According to DFT-HSE06, monoclinic ZnPdBr6 (space group C2/m, #12) has a calculated electronic band gap of 1.19 eV.
At the BEEF-vdW level, trigonal Fe2Co2PtNi (10-10) (space group P-3m1, #164) (thickness t = 14.0 Å) shows a calculated electronic band gap of 0.00 eV.
According to DFT-HSE06, CsWBr6 (space group C2/c) has a calculated electronic band gap of 1.13 eV.
At the DFT-HSE06 level, Ca6AsP2Br3 (space group C2/m) shows a calculated electronic band gap of 2.24 eV.
At the HSE12 level, rhombohedral Y2In2Se (space group R-3m, #166) shows a calculated electronic band gap of 0.00 eV.
According to DFT-HSE06, monoclinic ordered Sn0.375Ge0.625Se (space group Cm, #8) (Cm atomic arrangement with 25% mixed pairs) has a calculated electronic band gap of 1.14 eV.
When ScNbO4 (monoclinic wolframite-type, P2/c) is measured, the band gap is 4.8 eV (powder, UV-vis diffuse reflectance). According to DFT-HSE06, orthorhombic ScNbO4 (scandium niobate) (space group Cmmm, #65) has a calculated electronic band gap of 3.63 eV.
At the DFT-HSE06 level, tetragonal Y2MoO6 (space group P42/mnm, #136) shows a calculated electronic band gap of 3.27 eV.